DFT results

Calculations on SrMg2GaSi in I4mm with r2SCAN meta-GGA yield a field gradient Vzz (Si) of 1.50 ×10²¹ V/m² and a field gradient's asymmetry (Si) of 0.00.
With r²SCAN+rVV10, we obtain for C6H12N6O10Zn in P-1 a rms displacement at 298 K (H, a) of 0.209 Å, a rms displacement at 298 K (H, b) of 0.179 Å and a rms displacement at 298 K (H, c) of 0.199 Å.
Calculations on CaBO2(OH) in P21/c with r2SCAN meta-GGA yield a bulk over shear modulus of 2.22, a longitudinal sound speed of 6.92 km/s, a transverse sound speed of 3.67 km/s, a mean sound speed of 4.11 km/s, a Debye temperature of 557 K and a minimum lattice thermal conductivity of 1.6 W/(m K).
With r2SCAN meta-GGA, we obtain for intermetallic SrYPd2 in P4/mmm a mean Bader basin volume (Sr) of 19.7 Å³, a mean Bader basin volume (Y) of 15.3 Å³ and a mean Bader basin volume (Pd) of 29.6 Å³.
Calculations on the P_C–H_i center in cubic diamond (C) with HSE06 hybrid DFT yield a binding energy (positive if they attract) (P_C(+1) + H_i(0) → P_C–H_i(+1)) of -0.18 eV and a binding energy (positive if they attract) (P_C(+1) + H_i(-1) → P_C–H_i(0)) of 2.16 eV.
Calculations on the scandium copper gallium germanide Sc3CuGa3Ge2 in P-62m with r2SCAN meta-GGA yield a quadrupole coupling size (Cu) of 12.2 MHz, a highest NQR line (Cu) of 6.10 MHz, a field gradient Vzz (Ga) of -4.30 ×10²¹ V/m², a field gradient's asymmetry (Ga) of 0.41, a quadrupole coupling size (Ga) of 17.8 MHz and a highest NQR line (Ga) of 9.13 MHz.
Calculations on intermetallic Sc6Rh5Zn in Immm with r2SCAN meta-GGA yield an electrons per atom (filled shells, Sc 3d) of 1.8, a band centre from the Fermi level (filled shells, Sc 3d) of -2.43 eV, an electrons per atom (filled shells, Rh 4d) of 8.4, a band centre from the Fermi level (filled shells, Rh 4d) of -2.83 eV, an electrons per atom (filled shells, Zn 3d) of 9.9 and a band centre from the Fermi level (filled shells, Zn 3d) of -7.53 eV.
With PBEsol+DMFT, we obtain for the lithium manganese tin selenide Li2MnSnSe4 in I-4 (+3% biaxial strain in (001), no Poisson relaxation) a calculated band gap of 2.02 eV. When unstrained Li2MnSnSe4 (orthorhombic) is measured, the band gap is 2.03 eV.
Calculations on the sodium strontium phosphide NaSrP in P-62m with HSE06 hybrid DFT yield a calculated band gap of 2.00 eV.
Calculations on P_S in rubidium potassium sulfide RbKS in Pnma with r²SCAN+rVV10 with HSE06 band edges yield a transition level above valence band (0/-1) of 2.12 eV and a transition level below conduction band (0/-1) of 1.29 eV.
With r2SCAN meta-GGA, we obtain for intermetallic Ag3Au8In2 in Cmmm an electrons per atom (filled shells, Ag 4d) of 9.9, a band centre from the Fermi level (filled shells, Ag 4d) of -4.48 eV, an electrons per atom (filled shells, Au 5d) of 9.7, a band centre from the Fermi level (filled shells, Au 5d) of -4.62 eV, an electrons per atom (filled shells, In 5s) of 1.4 and a band centre from the Fermi level (filled shells, In 5s) of -5.69 eV.
Calculations on the sodium yttrium plutonium sulfide Na4YPu3S8 in R-3m with r2SCAN meta-GGA yield an energy above hull of 0.0 meV/atom, a cohesive energy of 4.61 eV/atom, a density of 5.16 g/cm³ and a formation energy with spin-orbit coupling of -1.981 eV/atom.
Calculations on the rubidium manganese vanadium chloride RbMnVCl6 in C2 with HSE06 hybrid DFT yield a sizes of the largest moments within atomic spheres (Mn) of 4.49 μB and a sizes of the largest moments within atomic spheres (V) of 1.76 μB.
With r2SCAN meta-GGA, we obtain for the holmium aluminum silicide Ho2AlSi2 in Immm an elastic constant (C11) of 184 GPa, an elastic constant (C12) of 58.2 GPa, an elastic constant (C13) of 58.7 GPa, an elastic constant (C22) of 141 GPa, an elastic constant (C23) of 62.7 GPa and an elastic constant (C33) of 193 GPa.
With r2SCAN meta-GGA, we obtain for intermetallic SrSc2MgAu4 in R-3m a mean Bader basin volume (Sr) of 19.9 Å³, a mean Bader basin volume (Sc) of 11.7 Å³, a mean Bader basin volume (Mg) of 5.7 Å³ and a mean Bader basin volume (Au) of 31.5 Å³.
Calculations on the O_N–Sc_Al center in aluminum nitride AlN with HSE06 hybrid DFT (remark: shallow levels aren't counted) yield a highest stable charge of 1 e and a lowest stable charge of -1 e.
Calculations on Zr8Cu2AsP in P4/m (at a pressure of 20 GPa) with r2SCAN meta-GGA yield a lattice constant a of 6.258 Å, a lattice constant c of 10.37 Å, a density of 7.874 g/cm³, a mean distance to the nearest neighbour of 2.648 Å, a shortest distance from Zr to its first shell of neighbours of 2.663 Å and a longest distance from Zr to its first shell of neighbours of 3.385 Å.
Calculations on Ge3BiGaTe6 in R3m with rVV10 yield a calculated band gap of 0.00 eV.
With DFT (PBEsol), we obtain for the hafnium tin oxide Hf3SnO8 in P-43m an energy of formation of -3.05 eV per atom.
With r²SCAN with spin–orbit coupling, we obtain for the erbium silver sulfide ErAgS2 in I41md a undoped conductivity over relaxation time (900 K) of 0.0024 ×10¹⁸ per Ω m s.
With r²SCAN+rVV10 with HSE06 band edges, we obtain for BeTe (110) on a CdZnTe2 (100) [zincblende (110)] substrate a valence offset (film less substrate) of -0.0797 eV and a conduction offset (film less substrate) of 0.775 eV.
Calculations on intermetallic BaSr2Ga2 in Cmc21 with r²SCAN+rVV10 (remark: metallic, and in good metals electrons carry most of the heat) yield a bulk over shear modulus of 2.06, a longitudinal sound speed of 2.82 km/s, a transverse sound speed of 1.53 km/s, a mean sound speed of 1.71 km/s, a Debye temperature of 151 K and a minimum lattice thermal conductivity of 0.29 W/(m K).
With r2SCAN meta-GGA, we obtain for intermetallic Sc4FeAu3 in P4/mmm a site moments (Fe) of 2.41 μB.
With r2SCAN meta-GGA, we obtain for the barium ruthenium oxide Ba3Ru2O7 in I4/mmm a nearest neighbours (Ru–O) of 1.99 Å and a nearest neighbours (Ba–O) of 2.72 Å.
With r²SCAN+U, we obtain for Sr3Fe2(SeO3)6 in R-3c (evaluated at temperature T = 300 K) a cubic forces at classical thermal displacements percent of harmonic of 16, a four phonon percent of heat carrying phonons scattering of 7 and a tunnelling percent of conductivity of 15.
With r2SCAN meta-GGA, we obtain for the yttrium palladium boride Y3Pd13B2 in P6/mmm a calculated band gap of 0.00 eV.
Calculations on the potassium chromium plutonium selenide K2CrPu2Se6 in C2/m with r²SCAN+rVV10 yield a site moments (Cr) of 3.00 μB and a site moments (Pu) of 4.53 μB.
With r2SCAN meta-GGA, we obtain for the radium magnesium sulfide RaMg2S3 in Immm an energy of formation of -1.87 eV per atom.
Calculations on ScZrCoNi in F-43m with r2SCAN meta-GGA yield a shear modulus of 60.6 GPa, a Young's modulus of 156 GPa, a Poisson ratio of 0.28, a density of 6.54 g/cm³, a hydrostatic bulk modulus of 120 GPa and a universal anisotropy index of 0.00.
With r2SCAN meta-GGA, we obtain for the (10-11) facet of Mg2SeS in R-3m (terminated by half a layer of Se over Mg) a surface energy of 0.68 J/m².
With SCAN+rVV10, we obtain for the strontium iron oxide SrFeO2 in Cmcm a largest spin moment on one atom of 3.593 μB. As measured, SrFeO2 (P4/mmm) has an ordered moment of 3.6 μB (for Fe, at 10 K, by neutron diffraction, on a powder).
With SevenNet-0 (machine-learned potential), we obtain for Ga5PAsSb3 in R3m a shear modulus (Hill average) of 16.74 GPa, a Young's modulus (Hill average) of 44.43 GPa, an elastic constant C11 of 64.84 GPa, an elastic constant C12 of 31.71 GPa, an elastic constant C13 of 28.91 GPa and an elastic constant C33 of 77.10 GPa.